Values from experiment

- TaNi2Te2 (Pnma, Z = 4, diffraction): cell volume V (measured) 393.6 Å³
- NiTa2O6 (trirutile, P42/mnm, 18 atoms per cell): cell volume V (measured) 201 Å³
- RbCl (Fm-3m, 8 atoms per cell): cell volume V (measured) 284.9 Å³
- Pr3Si2S8Br (C2/c, 56 atoms per cell, diffraction): cell volume V (measured) 1299 Å³
- HgSe (zinc blende, F-43m, 8 atoms per cell): cell volume V (measured) 223.4 Å³
- Rb2KVF6 (Fm-3m, 40 atoms per cell): cell volume V (measured) 694.3 Å³
- YbB6 (Pm-3m, Z = 1, polycrystal): cell volume V (measured) 71.36 Å³
- B4W (P63/mmc, Z = 4, diffraction): cell volume V (measured) 148.5 Å³
- YbSi2 (I41/amd, Z = 4): cell volume V (measured) 215.2 Å³
- H9C6SNO5 (P21, 44 atoms per cell, 293 K, diffraction): cell volume V (measured) 419.3 Å³
- LiPb (β, CsCl type, Pm-3m, 2 atoms per cell, high-temperature phase): cell volume V (measured) 43.95 Å³
- CaS (NaCl type, Fm-3m, 8 atoms per cell): cell volume V (measured) 183.6 Å³
- H12PdC4N2O10 (P21/c, 58 atoms per cell, 298 K, diffraction): cell volume V (measured) 561.9 Å³
- In2Mo15Se19 (R-3c, hexagonal axes, Z = 6, diffraction): cell volume V (measured) 4723 Å³
- Ca5(PO4)3F (apatite, P63/m, 42 atoms per cell): cell volume V (measured) 523.3 Å³
- K6Na3AlSb4 (P63/mmc, 28 atoms per cell, diffraction): cell volume V (measured) 942.6 Å³
- PrSb2Pd (P4/nmm, Z = 2, diffraction): cell volume V (measured) 196.7 Å³
- Cr2Te3 (trigonal, P-31c, 20 atoms per cell, 300 K, powder XRD): cell volume V (measured) 484.7 Å³
- GdCu4Au (F-43m, Z = 4, polycrystal, 295 K, powder X-ray diffraction): cell volume V (measured) 364.5 Å³
- MnS (Fm-3m, 8 atoms per cell): cell volume V (measured) 142.2 Å³
- BaC2O5N4H6 (P21/c, Z = 4, 200 K, diffraction): cell volume V (measured) 771.9 Å³
- TbInAg2 (Fm-3m, Z = 4, diffraction): cell volume V (measured) 327.9 Å³
- K3InAu5 (Imma, 36 atoms per cell, 293 K, diffraction): cell volume V (measured) 928.9 Å³
- KCuO2 (Cmcm, 16 atoms per cell, diffraction): cell volume V (measured) 278.3 Å³